First-principles data

Cr$_2$SiO$_4$ (Fddd, no. 70) | r2SCAN+U | bulk modulus B: 117 GPa; vs observed: bulk modulus = 94.7 GPa (single crystal, high-pressure single-crystal X-ray diffraction to 9.2 GPa)
Sc$_3$Ru$_2$Zn$_4$ (C2/m, no. 12) | DFT-PBEsol | bulk modulus B: 107 GPa
MgZnLa$_2$In$_2$ (Cmcm, no. 63) | PET-OMat-S (machine-learned potential) | bulk modulus B: 44 GPa
La$_2$SiBr$_2$ (R$\bar{3}$m, no. 166) | rVV10 | bulk modulus B: 28 GPa